Computed values

formula; symmetry; case; method; mean atomic volume [Å3/atom]; experiment
hcp Ag; P63/mmc; -; GFN1-xTB (tight binding); 18.9; volume 17.81 Å³/atom (diffraction)
monoclinic As3Nb3PSb2Ta3; No. 5; under 4 GPa pressure; r2SCAN+SOC; 18.0; -